Calculated properties

MoSiC2 in R3m
functional: PET-MAD-S 1.6 (machine-learned potential)
bulk modulus B: 214 GPa

PdCdSb in F-43m, (110) surface
functional: PBE
WF: 4.49 eV

niningerite (MgS)
functional: PBEsol
bulk modulus B: 79 GPa
experiment: bulk modulus = 78.9 GPa

Cs$_{2}$ScBr$_{5}$ in Cmcm, orthorhombic
functional: G0W0 with the Bethe-Salpeter equation (from r²SCAN)
theoretical optical bandgap at the G0W0/BSE level: 4.52 eV
lowest zero-momentum exciton energy E$_{X}$ (G0W0/BSE): 4.56 eV
theoretical E$_{b}$ of the optical-gap exciton: 1.39 eV

GaBAs$_{2}$ in P$\bar{4}$m2, tetragonal
functional: PET-OMAD-S (machine-learned potential)
bulk modulus B: 92 GPa

Bi$_{2}$O$_{2}$S in I4/mmm, tetragonal
functional: r²SCAN+rVV10
crystal density: 9.16 g/cm3
cohesive energy E$_{c}$: 3.89 eV per atom

Y$_{3}$ThPSe$_{5}$ in P2$_{1}$/m, monoclinic
functional: r²SCAN+rVV10
first-step mass loss due to Se release: 4.3 %

Be$_{2}$GeSe$_{4}$ in I$\bar{4}$, tetragonal
functional: r²SCAN+rVV10
ΔE$_{f}$: -0.63 eV per atom

antifluorite Li2S in Fm-3m
functional: mBJ
theoretical minimum direct band gap: 5.881 eV

TeCrO6 in Pm
functional: PET-OMAD-S+D3(BJ) (machine-learned potential)
minimum optical phonon frequency ω$_{min}$ at the Γ point (imaginary modes negative): 69.59 cm⁻¹

Ba$_{5}$(O$_{2}$)$_{4}$(OH)$_{2}$ in P1, triclinic
functional: r2SCAN
ΔE$_{f}$: -2.03 eV per atom

PtCu2 in I4/mmm
functional: PW91
theoretical energy gap: 0.00 eV

BaAu$_{4}$ in Cmcm, orthorhombic
functional: PBE
crystal density: 12.29 g/cm3
energy above the convex hull of competing phases: 36 meV/atom
cohesive energy E$_{c}$: 3.30 eV per atom
density of states at the Fermi energy: 0.21 per eV per atom

NiMnCr$_{2}$O$_{6}$ in R3, rhombohedral
functional: r²SCAN+U
theoretical energy gap: 1.14 eV

Ga3MoO6 in R-3
functional: r²SCAN+U
maximum local magnetic moment: 1.67 μ_B
net magnetization: 0.00 T
magnetic energy difference ΔE = E$_{other}$ − E$_{FM}$ (lowest-energy other order): -422 meV per magnetic atom

NaLi$_{2}$Bi in Fm$\bar{3}$m, cubic, on the lattice of NaLi2Sb
functional: LDA
theoretical energy gap: 0.37 eV

HfZr$_{2}$Cl$_{6}$ in Cm, monoclinic
functional: r²SCAN+rVV10
remark: or more
hole effective mass in the heaviest direction: 50 m_e

RbNbSeS$_{2}$ in Cmc2$_{1}$, orthorhombic
functional: r2SCAN
crystal density: 3.84 g/cm3
cohesive energy E$_{c}$: 4.36 eV per atom

3R-MoS2 in R3m, sheet, 4 layers
functional: PET-OMat-S+D3(BJ) (machine-learned potential)
cleaving energy: 0.50 J/m²

Bi$_{2}$Sn$_{2}$Ge$_{5}$Te$_{10}$ in R3m, rhombohedral
functional: HSE06
theoretical E$_{g}$^dir: 0.44 eV

V2CrSi3B3 in Cmcm
functional: PBE
crystal density: 5.02 g/cm3
energy above the convex hull of competing phases: 15 meV/atom
cohesive energy E$_{c}$: 5.82 eV per atom
density of states at the Fermi energy: 0.34 per eV per atom

Pd2In3 in P-3m1
functional: PBE
DOS near E$_{F}$ (about ±0.2 eV): 0.310 states/eV per atom

alpha-UO$_{3}$ in P$\bar{3}$m1, trigonal
functional: r2SCAN
magnetic moment: 0.00 μ_B/atom

Zn$_{3}$PBr$_{3}$ in Pm, monoclinic
functional: r²SCAN+rVV10
crystal density: 4.35 g/cm3
energy above the convex hull of competing phases: -13 meV/atom
cohesive energy E$_{c}$: 2.62 eV per atom

HfSSe in P-3m1, at 2 GPa
functional: LDA
minimum optical phonon frequency ω$_{min}$ at the Γ point (imaginary modes negative): 32.20 cm⁻¹

hcp Mg in P63/mmc
functional: RPBE
mean atomic volume: 23.5 Å³/atom
experiment: volume = 23.24 Å³/atom (diffraction)

Mn$_{3}$Cr$_{2}$O$_{8}$ in P1, triclinic
functional: r2SCAN
crystal density: 5.17 g/cm3
energy above the convex hull of competing phases: 43 meV/atom
cohesive energy E$_{c}$: 5.19 eV per atom

TaVCN in P$\bar{6}$m2, hexagonal
functional: PBEsol
remark: without LO-TO splitting
highest phonon wavenumber at q = 0 (without LO–TO splitting): 719 cm⁻¹

Nb$_{2}$TaCN$_{2}$ in P3m1, trigonal
functional: r2SCAN
mean atomic volume: 11.0 Å³/atom

ordered Cs$_{1.4}$Rb$_{0.6}$Se in I$\bar{4}$m2, tetragonal
functional: PBE
mean atomic volume: 49.4 Å³/atom

TlYS2 in R-3m, on the lattice of KYS2
functional: PBE
m$_{h}$* (harmonic average over directions): 0.309 m_e

KPbAs in P63/mmc
functional: PET-OMAD-S (machine-learned potential)
minimum optical phonon frequency ω$_{min}$ at the Γ point (imaginary modes negative): -53.24 cm⁻¹